The (001) surface of BaBiO(BO3) (space group Pnma) (ending in Ba over 2 O) was studied in DFT (r2SCAN), where its out-of-plane displacement of outer barium atoms (positive away from the slab centre) equals -0.15 angstrom.
Within DFT (r2SCAN), ScTa5C5 (space group #12) is found to have a Sc-site Vzz of 0.80 ×10²¹ V/m², an electric field gradient asymmetry η at the scandium nucleus of 0.07, an abs(CQ) for Sc of 4.24 MHz and a Sc NQR frequency ν_NQR (highest line) of 0.908 MHz.
Within PET-MAD-S 1.6 (machine-learned potential), TiSi2C3 (space group #186) is found to have a lowest ω_opt(Γ) (< 0 if imaginary) of 87.93 cm-1, an orientation-averaged phonon thermal conductivity at 300 K of 161.0 W/(m K), a κ_lat ⊥ c at 300 K of 197.1 W/(m K), a κL along the c axis at 300 K of 88.76 W/(m K) and an isotropic average of the lattice thermal conductivity tensor at 300 K in the absence of isotopic disorder of 184.8 W/(m K).
Within DFT (r2SCAN), BiAl2BO6 (space group C2/c) is found to have an electron band mass of 2.00 m₀.
Within DFT (r2SCAN), VPd2Pt5 (space group #55) is found to have a V-site Vzz of -1.62 ×10²¹ V/m², an abs(CQ) for V of 2.03 MHz, a V NQR frequency ν_NQR (highest line) of 0.432 MHz, a Pd-site Vzz of -2.59 ×10²¹ V/m² and an electric field gradient asymmetry η at the palladium nucleus of 0.08.
C19H12BrN3O2 (space group P-1) was studied in r2SCAN+rVV10, where its hole effective mass along [100] equals 1.5 m₀.
monoclinic Cu2GeS3 (on the r2SCAN structure) was studied in mTASK, where its calculated direct gap Eg^dir equals 0.80 eV. In experiments on it, the band gap is 1.59 eV (exciton photoluminescence).
Y3ScSb2 (space group #71) was studied in r2SCAN+rVV10 (remark: metallic, and in good metals electrons carry most of the heat), where its K/G equals 1.67, its speed of sound (longitudinal) equals 4.57 km/s, its transverse speed of sound equals 2.64 km/s, its average elastic wave velocity vm equals 2.93 km/s, its Debye temperature equals 291 K and its κ_min equals 0.61 W/(m K).
Within r2SCAN+SOC, holes in CsGa7 (space group #166) (remark: The undoped crystal's own electrons and holes change the coefficient by 10 μV/K or more up to 10²⁰ per cm³ at 300 K, up to 10²⁰ at 600 K and up to 10²⁰ at 900 K, and the second set's often at heavier doping and lower temperature too. Those values, of which some even have their sign reversed, hang on the overlap, and on giving electrons and holes the same relaxation time. r2SCAN can close a real gap. HSE06 gives these bands no gap) is found to have a (S²σ/τ)_max at T = 300 K of 0.086 ×10¹⁰ W/(m K² s), a (S²σ/τ)_max at T = 600 K of 0.037 ×10¹⁰ W/(m K² s) and a (S²σ/τ)_max at T = 900 K of 0.0061 ×10¹⁰ W/(m K² s).
Within DFT (r2SCAN), Sc4GaAsSe2 (space group P2/m) is found to have a 4s orbital population per As atom (occupied states) of 1.6, an occupied As 4s band center relative to the Fermi level of -11.29 eV, a 4p orbital population per As atom (occupied states) of 4.1, an occupied As 4p band center relative to the Fermi level of -3.10 eV, a 4p orbital population per Se atom (occupied states) of 4.8 and an occupied Se 4p band center relative to the Fermi level of -4.50 eV.
Cs2K4Mg2O5 (space group #12) was studied in r2SCAN+SOC, where its spin splitting of the valence band equals 0.00 meV, its spin-splitting parameter α of the valence band equals 0.00 eV Å, its spin-orbit-induced spin splitting in the conduction band equals 0.00 meV and its spin-splitting coefficient α for conduction electrons equals 0.00 eV Å.
Within vdW-DF3-opt1, the (010) surface of LaScC (space group Pmmn) (13.7 Å film) is found to have a work function of 2.92 eV.